Simulation summary

* orthorhombic V5Ga (Cmmm, orthorhombic), keeping the V5Si lattice: PBEsol lowest optical phonon at the zone centre (negative if imaginary) 143.2 cm⁻¹
* monoclinic WAlO4 (C2/m, monoclinic), +1.5% shear, axes [100] and [010]: PET-MAD-S 1.6+D3(BJ) (machine-learned potential) lowest optical phonon at the zone centre (negative if imaginary) 160.1 cm⁻¹
* monoclinic KRbLaBiSe4 (P2/m, monoclinic): r2SCAN lowest optical phonon at the zone centre (negative if imaginary) 25.74 cm⁻¹, mean electronic relative permittivity 6.100, long-wavelength refractive index (mean over directions) 2.470
* rhombohedral Sr2ScSbO6 (R-3, rhombohedral): SevenNet-0+D3(BJ) (machine-learned potential) lowest optical phonon at the zone centre (negative if imaginary) 35.90 cm⁻¹
* rhombohedral CsYIn2Br6 (R3, rhombohedral), keeping the CsLaIn2Br6 lattice: HISS lowest optical phonon at the zone centre (negative if imaginary) 28.58 cm⁻¹
* rhombohedral Y6MoO12 (R-3, rhombohedral), uniaxial strain ∥ [11-20]: -1.5%: r2SCAN lowest optical phonon at the zone centre (negative if imaginary) 110.0 cm⁻¹, mean electronic relative permittivity 4.458, long-wavelength refractive index (mean over directions) 2.111
* MgLuAlO4 (Imma): HSE06 lowest optical phonon at the zone centre (negative if imaginary) 76.83 cm⁻¹
* MgLu2SnO6 (R-3): LDA lowest optical phonon at the zone centre (negative if imaginary) 125.0 cm⁻¹, mean electronic relative permittivity 4.089, long-wavelength refractive index (mean over directions) 2.022, birefringence (extraordinary less ordinary index) -0.010
* tetragonal Ti4O5 (I4/m, tetragonal): r2SCAN (remark: doubtful) lowest optical phonon at the zone centre (negative if imaginary) 40.56 cm⁻¹
* rhombohedral B3AlNSb3 (R3m, rhombohedral): PBEsol lowest optical phonon at the zone centre (negative if imaginary) -366.4 cm⁻¹
* trigonal MoCdInF6 (P312, trigonal): HSE06 lowest optical phonon at the zone centre (negative if imaginary) 49.51 cm⁻¹
* rhombohedral Cd5Zn2Se3Te4 (R3m, rhombohedral): Stillinger-Weber (force field) lowest optical phonon at the zone centre (negative if imaginary) 24.75 cm⁻¹
* hafnon (hafnium orthosilicate), uniaxial strain ∥ [110]: -1%: PBEsol lowest optical phonon at the zone centre (negative if imaginary) 132.3 cm⁻¹, mean lattice thermal conductivity at 300 K 19.48 W/(m K), lattice thermal conductivity across the c axis at 300 K 18.99 W/(m K), lattice thermal conductivity along the c axis at 300 K 20.46 W/(m K), mean lattice thermal conductivity at 300 K with a single isotope of each element 19.60 W/(m K) [experimental value: unstrained HfSiO4 (I41/amd): thermal conductivity 11 W/(m K) (polycrystal, 295 K)]
* tetragonal Ce4Mn4SiGe3 (I4mm, tetragonal), under 5 GPa pressure: PBEsol lowest optical phonon at the zone centre (negative if imaginary) 68.03 cm⁻¹
* tetragonal Sr2CuInO3S (P4/nmm, tetragonal), +0.8% isotropic strain within the (001) plane: SevenNet-0 (machine-learned potential) lowest optical phonon at the zone centre (negative if imaginary) -73.94 cm⁻¹
* monoclinic InAl3P2Sb2 (Cm, monoclinic), +2.25% shear, axes [010] and [001]: HSE06 lowest optical phonon at the zone centre (negative if imaginary) 49.53 cm⁻¹